Calculated properties

triclinic C2 N2 O5 Ti2 in P1̄, No. 2; r2SCAN+rVV10; density ρ: 2.63 g/cm³; signed distance to the hull of all other phases (positive above): 751 meV atom⁻¹; E_coh: 5.75 eV/atom
alpha-quartz silica in P3₂21, No. 154; PET-OMAD-S (machine-learned potential); G_VRH: 40.75 GPa; Hill Young's modulus E_H: 87.52 GPa; single-crystal elastic constant C11: 79.84 GPa; single-crystal elastic constant C12: 6.89 GPa; single-crystal elastic constant C13: 10.95 GPa; single-crystal elastic constant C33: 92.08 GPa [measured: shear modulus 45 GPa (quartz), Young's modulus 95.6 GPa (single crystal, Hill average of measured single-crystal constants), C11 85.1 GPa (α-quartz, single crystal), C12 6.7 GPa (quartz, single crystal), C13 11.9 GPa (α-quartz, 298 K, constant electric field), C33 104.98 GPa (α-quartz)]
rhombohedral O3 Sb1 Tl1 in R3̄, No. 148; r2SCAN; E_form: -1.4 eV/atom
hexagonal Co1 Hf3 Os3 Si2 in P6̄2m, No. 189; r2SCAN; atomic volume: 15 Å3/atom
hexagonal Au1 Ca1 Sb1 in P6₃/mmc, No. 194; r2SCAN; density ρ: 7.75 g/cm³; E_coh: 3.60 eV/atom; DOS(E_F): 0.04 per eV per atom
CsIO3 in R3m, gap: HSE06, wavelength: 589, thickness: 500; an independent-particle absorption spectrum (r2SCAN+rVV10, shifted to HSE06's gap); calculated absorption onset relative to the band gap: 0.01 eV; refractive index at 589 nm: 1.94; refractive-index anisotropy at 589 nm: 0.192
KBF4 in R3m; PBE; density ρ: 2.25 g/cm³; signed distance to the hull of all other phases (positive above): 26 meV atom⁻¹; E_coh: 4.96 eV/atom [measured: KBF4 (Pnma): density 2.5 g/cm³ (printed as relative density)]
hexagonal cesium magnesium chloride; r2SCAN; maximum zone-center phonon frequency without the nonanalytic correction: 383 cm^-1; wavenumber of the most intense Raman band: 254 cm^-1; Raman scattering efficiency of the strongest peak above 50 cm⁻¹: 45.4 10⁻⁹ per cm and steradian; total Raman dS/dΩ (non-LO modes with ω > 50 cm⁻¹): 92.0 10⁻⁹ per cm and steradian; integrated intensity of the strongest Raman mode normalized to the total spectral area: 49 %